First-principles data

ordered Mo0.5W0.5O3 (P4/n) by DFT-PBEsol → calculated smallest direct gap 0.820 eV
MnP2S6 (R3) by r2SCAN+rVV10 → shear modulus 17.1 GPa, Young's modulus 42.3 GPa, Poisson ratio 0.23, density 2.73 g/cm³, hydrostatic bulk modulus 22.0 GPa, universal anisotropy index 5.0
In6B (Cm) by DFT-r2SCAN → volume 26.0 Å³/atom
monoclinic LaBiOS2 by DFT-r2SCAN → net moment 0.00 μB/atom
Zr3TiPd2 (P4mm) by DFT-r2SCAN → bulk modulus 134 GPa
La2NiGeN (P21/m) by DFT-r2SCAN (remark: metallic, and in good metals electrons carry most of the heat) → bulk over shear modulus 2.47, longitudinal sound speed 4.50 km/s, transverse sound speed 2.31 km/s, mean sound speed 2.58 km/s, Debye temperature 279 K, minimum lattice thermal conductivity 0.67 W/(m K)
CsCaYF6 (Imma) by DFT-HSE06 → calculated least direct gap 7.97 eV, calculated band gap with spin-orbit coupling 7.97 eV
HoPd2Ge (Pnma) by DFT-r2SCAN → electrons per atom (filled shells, Ho 5d) 2.0, band centre from the Fermi level (filled shells, Ho 5d) -2.89 eV, electrons per atom (filled shells, Pd 4d) 9.3, band centre from the Fermi level (filled shells, Pd 4d) -3.58 eV, electrons per atom (filled shells, Ge 4s) 1.3, band centre from the Fermi level (filled shells, Ge 4s) -9.50 eV
GdVO3 (P-1), 155Gd Mössbauer parameters by DFT-r2SCAN → isomer shift against a source in SmPd3 (Gd) 0.48 mm/s, quadrupole coupling (Gd) 5.48 mm/s, field gradient Vzz (Gd) 12.4 ×10²¹ V/m², field gradient's asymmetry (Gd) 0.15
rock-salt strontium monoxide(110) slab (Fm-3m), SrO-terminated, with SrO beneath by DFT-r2SCAN → filled surface states above valence top 0.67 eV, empty surface states below conduction bottom 0.84 eV, tensile surface stress averaged over directions 0.8 N/m
ThCr2Si2-type LaNi2As2, -1.5% biaxial strain in the (001) plane by DFT-r2SCAN → lattice constant a 4.052 Å, lattice constant c 10.55 Å, density 7.786 g/cm³, mean distance to the nearest neighbour 2.519 Å, shortest distance from Ni to its first shell of neighbours 2.345 Å, longest distance from Ni to its first shell of neighbours 2.345 Å; vs experimental value: unstrained LaNi2As2 (tetragonal ThCr2Si2-type, I4/mmm): c = 9.93 Å (diffraction)
Mn3Pd12Au (P4/mmm) by DFT-r2SCAN → mean Bader basin volume (Mn) 10.8 Å³, mean Bader basin volume (Pd) 15.9 Å³, mean Bader basin volume (Au) 17.2 Å³
Li4ScUO6 (C2) by r2SCAN+U → sizes of spin moments (with spin-orbit coupling, U) 0.82 μB, net spin moment (with spin-orbit coupling) 0.94 μB per formula unit
HfSiAlON glass (16 at.% Hf, 13.6 at.% Si, 10.4 at.% Al, 30 at.% O and 30 at.% N) by r2SCAN+rVV10 (remark: a learned potential made the glass; this method failed its lab check; its conductivities tend to be low) → Allen-Feldman thermal conductivity at 300 K 0.763 W/(m K), thermal diffusivity at 300 K 0.332 mm²/s
YScAg4 (C2/m) by DFT-HSE06 → calculated band gap 0.00 eV
Ti3Co4Zn(11-20) slab (R-3m) by DFT-r2SCAN → work function 4.38 eV